Computed values

## C12H26Cl2N2O2 (space group P-1)
r2SCAN+rVV10 results
me* (DOS): 2.8 mₑ
CB effective density of states at 300 K: 1.1e+20 cm^-3
energy difference between the first and second conduction bands: 0.30 eV
effective mass (holes): 7.7 mₑ
DOS effective mass m*_DOS (holes): 7.5 mₑ
effective density of states at the valence band edge at 300 K: 5.1e+20 cm^-3

## BrPuS (space group Pmmn)
r2SCAN+rVV10 results
energy above hull (E_hull): 51 meV/atom
E_coh: 4.76 eV/atom
mass density: 6.56 g/cm3
E_form (SOC): -1.966 eV/atom

## Hf2TaAl (space group P4/mmm)
r²SCAN results
calculated band gap in the presence of spin-orbit coupling: 0.00 eV

## Ag2N4O8Pd (space group P2_1/c)
HSE results
calculated bandgap: 3.5 eV

## O3RhSc(10-1) surface (space group P2_1/c), top layer half a plane of O, then Sc
r²SCAN results
position of filled surface states above the valence band edge: 0.35 eV
depth of empty surface states below the conduction band minimum: 0.93 eV
mean in-plane tensile surface stress: 0.5 N/m

## Y2ScSbO7 (space group Imma)
r²SCAN results
mean Bader basin volume V_Bader of Y: 12.5 Å3
mean Bader basin volume V_Bader of Sc: 8.4 Å3
mean Bader basin volume V_Bader of Sb: 8.9 Å3
mean Bader basin volume V_Bader of O: 13.7 Å3

## CuV (space group P4/nmm)
r²SCAN results
largest local moment: 1.36 μ_B
net magnetization: 0.00 T
magnitude of the spin polarization at the Fermi level: 0.00 %
energy change from FM to the most stable non-FM ordering: -59 meV per magnetic atom

## amorphous Zr55Ta25Si20
r²SCAN results
remark: a learned potential made the glass
ρ: 8.34 g/cm3

## Hf6MnZr2 (space group P-62m), neutral Hf vacancy defect (14-fold site), cell size N_atoms = 27
r²SCAN results
remark: doubtful: a label or description may not fit the structure that was computed
mean radial displacement of the defect's first coordination shell (positive outward): -0.350 Å

## amorphous Al71Na29 oxide
r2SCAN+rVV10 results
remark: a learned potential made the glass; this method failed its lab check; its conductivities tend to be low
Allen–Feldman thermal conductivity κAF at T = 100 K: 0.519 W/m-K
Allen–Feldman thermal conductivity κAF at T = 150 K: 0.759 W/m-K
Allen–Feldman thermal conductivity κAF at T = 200 K: 0.928 W/m-K
Allen–Feldman thermal conductivity κAF at T = 250 K: 1.05 W/m-K
Allen–Feldman thermal conductivity κAF at T = 400 K: 1.25 W/m-K
Allen–Feldman thermal conductivity κAF at T = 500 K: 1.31 W/m-K

## Ruddlesden-Popper O4Sr2Zr (space group I4/mmm)
PBEsol ΔSCF, scaled to measurement results
remark: in a strongly distorted host
predicted lowest Ce³⁺ 4f → 5d excitation energy: 3.30 eV

## La5Mg4In4 (space group I4/m)
r²SCAN results
per-atom electron population of the occupied In(5p) states: 2.8
centroid of the occupied In 5p PDOS (EF = 0): -1.45 eV